Carbon's electron affinity is 1.26 eV. The electron affinity of the bromine atom is 3.36 eV. Praseodymium has an electron affinity of 0.11 eV. In the gas phase, cesium has an electron affinity of 0.47 eV as a free atom. What is the electron affinity of argon? It is zero or negative, since the atom doesn't bind an extra electron. Antimony's electron affinity is 1.05 eV. The element cerium has an electron affinity of 0.60 eV. What is the electron affinity of neon? It is zero or negative, since the atom doesn't bind an extra electron. The electron affinity of the gallium atom is 0.30 eV. The element neodymium has an electron affinity of 0.097 eV.